Simulation summary

Calculations on Ni4ZnO5 (I4/m) with PBEsol, Reuss's bound at 300 K yield a B_R (300 K, PBEsol) of 203.4 GPa.

With r2SCAN meta-GGA, we obtain for MoGe (P-6m2) a mean density of states in a window of roughly ±0.2 eV centred on E_F of 0.361 states/eV per atom and a mean carrier speed at the Fermi energy of 4.359 10⁵ m/s.

Calculations on KRbPb2O3 (R-3m) with MACE-MPA-0 (machine-learned potential) yield a Voigt–Reuss–Hill shear modulus of 12.01 GPa, a Hill-averaged Young's modulus of 29.07 GPa, an elastic stiffness c11 of 52.75 GPa, an elastic stiffness c12 of 15.80 GPa, an elastic stiffness c13 of -0.23 GPa and an elastic stiffness c33 of 27.68 GPa.

Calculations on Be2K2O3 (I2_13) with r2SCAN meta-GGA yield a crystallographic density D_x of 2.25 g/cm³, an E_hull (compound itself excluded from the hull) of 84 meV per atom and an atomization energy per atom of 4.78 eV/atom.

Calculations on Ga6In6TeS2Se9 (P31m) (+2.4% (0001) biaxial strain) with HSE06@PBE yield a calculated smallest direct gap of 0.708 eV.

Calculations on PbTiS3 (P4mm) with DFT (PBE) (remark: doubtful: the gap is so narrow that the bands may be crossed or inverted) yield a calculated smallest direct gap of 0.756 eV.

With r2SCAN meta-GGA, we obtain for InTlF4 (P4/mmm) a crystallographic density D_x of 5.77 g/cm³, an E_hull (compound itself excluded from the hull) of 78 meV per atom and an atomization energy per atom of 3.81 eV/atom.

Calculations on CdCl2-type CdBr2 (R-3m) with r²SCAN+D4 yield a crystallographic density D_x of 5.14 g/cm³ and an E_hull (compound itself excluded from the hull) of -110 meV per atom. As measured, it has a density of 5.192 g/cm³ (C19).

With GFN1-xTB (tight binding), we obtain for BN (Fmm2) (at 2 GPa) a mean atomic volume of 8 Å3/atom. Experiment gives BN (F-43m) at ambient pressure a volume of 5.91 Å³/atom (diffraction).

Calculations on cubic SnBaO3 (Pm-3m) (under 10 GPa) with PBE+D3(BJ)+SOC yield a calculated smallest direct gap of 1.308 eV. Measurements on SnBaO3 (cubic perovskite, Pm-3m) at ambient pressure find a smallest direct gap of 3.57 eV (single crystal, 300 K, STEM-EELS).

Calculations on fluorite-type In2Au (-1% (001) biaxial strain) with LDA+SOC yield a mean density of states in a window of roughly ±0.2 eV centred on E_F of 0.348 states/eV per atom and a mean carrier speed at the Fermi energy of 10.95 10⁵ m/s.

Calculations on Mn2UN (P4/nmm) with r²SCAN+rVV10 yield a crystallographic density D_x of 10.01 g/cm³, an E_hull (compound itself excluded from the hull) of 111 meV per atom, an atomization energy per atom of 5.10 eV/atom and a total density of states (TDOS) at E_F of 0.69 per eV per atom.

Calculations on Rh2NaSb2 (I4/mmm) with r2SCAN meta-GGA yield a crystallographic density D_x of 7.03 g/cm³, an atomization energy per atom of 3.87 eV/atom and a total density of states (TDOS) at E_F of 0.35 per eV per atom.

Calculations on Rb2TlCl3 (P-3m1) with r²SCAN+rVV10 yield a crystallographic density D_x of 4.66 g/cm³, an E_hull (compound itself excluded from the hull) of 2 meV per atom and an atomization energy per atom of 3.25 eV/atom.

Calculations on AlBP2 (P-4m2) with DFT (PBEsol) yield an electron effective mass m* of 0.44 m_e.

With r2SCAN meta-GGA, we obtain for Mn2(NH3)S2 (P21/m) a crystallographic density D_x of 2.63 g/cm³, an E_hull (compound itself excluded from the hull) of 13 meV per atom and an atomization energy per atom of 3.74 eV/atom.

Calculations on ThMn2 (Fd-3m) with r2SCAN meta-GGA yield a mean atomic volume of 21 Å3/atom.

Calculations on ordered Na0.5Li1.5Sn (P6_3/mmc) with r2SCAN meta-GGA yield a magnetic moment per atom of 0.0 μB/atom.

With r²SCAN+rVV10, we obtain for LuOCl (R-3m) a formation energy of -3.5 eV/atom. As measured, it has a formation enthalpy of -987.3 kJ/mol (solution calorimetry in 1.000 N HCl).

Calculations on Ru4EuB4 (P4_2/nmc) with DFT (PBE) yield a bulk modulus B_0 of 231 GPa.

With r2SCAN meta-GGA, we obtain for Ba4PtGa2 (P-3m1) a formation energy of -0.6 eV/atom.

With BEEF-vdW, we obtain for MoBa3O6 (Fm-3m) a mean atomic volume of 18 Å3/atom.

Calculations on α-UO3 (P-3m1) with r²SCAN with spin-orbit coupling yield a VBM spin splitting (r2SCAN) of 0.000 meV, a Rashba spin-orbit coupling strength at the top of the valence band in r2SCAN of 0.00 eV Å, a spin splitting at the bottom of the conduction band with the r2SCAN meta-GGA of 0.000 meV, a r²SCAN conduction-band-edge Rashba constant of 0.00 eV Å and a ΔE_valley (VBM, r2SCAN) of 0.000 meV.

With a learned potential, harmonic, on a structure that the potential relaxed and DFT didn't, we obtain for ScBe2AgS4 (R3m) a frequency of the softest zone-centre optic mode with a machine-learning interatomic potential (negative when imaginary) of -33 cm⁻¹, a maximum phonon frequency at Γ from a machine-learned interatomic potential (no NAC) of 638 cm⁻¹, a minimum phonon frequency over cell-doubling q-points with a machine-learned interatomic potential (negative values denote imaginary frequencies) of -30 cm⁻¹, a most negative phonon frequency (MLIP, 0 if no imaginary modes) of -33 cm⁻¹ and a phonon ω_max (MLIP) of 664 cm⁻¹.